Calculated properties

Compound & Symmetry & Case & Functional & Remark & Result & experiment \\
\hline
ScIn2AlN4 & C2/m & - & HSE06 & - & theoretical direct band gap 3.103 eV & - \\
Sr$_2$NiPdSe$_4$ (strontium nickel palladium selenide) & No. 12 & - & evGW@r2SCAN & - & theoretical direct band gap 0.698 eV & - \\
CsLiHgSe2 & I-4m2 & - & DD-r2SCANH & - & theoretical direct band gap 2.081 eV & - \\
Li$_3$TaSe$_4$ (lithium tantalum selenide) & No. 215 & fixed Li$_3$TaS$_4$ cell & HSE06 & - & theoretical direct band gap 3.806 eV & - \\
CdAg$_2$P$_2$S$_6$ & No. 15 & - & HSE03 & - & theoretical direct band gap 2.763 eV; hole conductivity effective mass (directional harmonic mean) 1.112 m0 & band gap 2.49 eV (298 K, diffuse reflectance) \\
AlKSbH & No. 160 & - & HSE06 & - & theoretical direct band gap 2.653 eV & - \\
Sc$_2$CF$_2$ & No. 166 & +0.75% shear deformation between [11-20] and [0001] & MGGAC & - & theoretical direct band gap 1.854 eV & - \\
C$_{16}$H$_{24}$B$_2$P$_2$ & No. 2 & at 1 gigapascals & PBEsol+D3(BJ) & - & theoretical direct band gap 3.978 eV & - \\
Li2SrI4 & C2/m & - & DD-r2SCANH & - & theoretical direct band gap 6.461 eV & - \\
K$_3$F$_2$Br & No. 71 & (100) slab, 8.5 Å thick film & HSE06 & - & theoretical direct band gap 4.845 eV & - \\
NaAu$_3$TiTe$_4$ (sodium gold titanium telluride) & No. 215 & - & PBEsol & - & theoretical direct band gap 1.067 eV & - \\
C$_3$H$_6$N$_8$ & No. 2 & at 1 gigapascals & LDA & - & theoretical direct band gap 3.952 eV & - \\
Cd$_8$Mg$_2$S$_6$TeSe$_3$ & No. 6 & at 6 gigapascals & HSE06 & - & theoretical direct band gap 1.942 eV & - \\
SnZnCu$_2$SeTe$_3$ & No. 8 & - & HSEsol & doubtful & theoretical direct band gap 0.567 eV & - \\
AgBC4N4 & P-43m & - & HSE06 & - & theoretical direct band gap 6.168 eV; G$_{VRH}$ 4.54 GPa; Young's modulus (Voigt–Reuss–Hill average) 13.03 GPa; single-crystal elastic constant C11 36.37 GPa; single-crystal elastic constant C12 31.48 GPa; single-crystal elastic constant C44 6.86 GPa & - \\
layered perovskite Ta$_2$SrK$_2$O$_7$ & - & uniaxial strain ε = -3% along [110] & HSE06 & - & theoretical direct band gap 4.128 eV; hole conductivity effective mass (directional harmonic mean) 1.966 m0; ΔE vs. the undeformed cell 9.102 meV/atom; uniaxial stress σ (positive in tension) -6.745 GPa & - \\
Ga$_3$B$_2$P$_5$ & No. 44 & fixed Ga$_3$B$_2$As$_5$ cell & revPBE0 & - & theoretical direct band gap 2.565 eV & - \\
C4H9N & P21/c & +6.75% shear strain between [100] and [010] & r2SCAN+D3(BJ) & doubtful: the cell may not be fully relaxed & theoretical direct band gap 4.615 eV & - \\
Al$_2$Ga$_2$N$_3$P & No. 35 & - & HSE06 & - & theoretical direct band gap 0.869 eV & - \\
Al$_2$GaB$_2$P$_5$ & No. 44 & fixed GaAl$_2$B$_2$As$_5$ cell & HSE12 & - & theoretical direct band gap 1.771 eV & - \\
Pb$_3$Mg$_2$S$_5$ (lead magnesium sulfide) & No. 166 & fixed Pb$_3$Cd$_2$S$_5$ cell & rev-vdW-DF2 & - & theoretical direct band gap 0.981 eV & - \\
AuSb$_3$O$_6$ & No. 10 & fixed AuBi$_3$O$_6$ cell & r2SCAN0 & - & theoretical direct band gap 2.627 eV & - \\
HfBa$_2$STe$_2$Se & No. 71 & (010) in-plane biaxial strain of +1.6%, no out-of-plane cell relaxation & PBEsol & - & theoretical direct band gap 0.147 eV & - \\
TiSiN$_2$O & No. 9 & - & SCAN0 & - & theoretical direct band gap 4.751 eV & - \\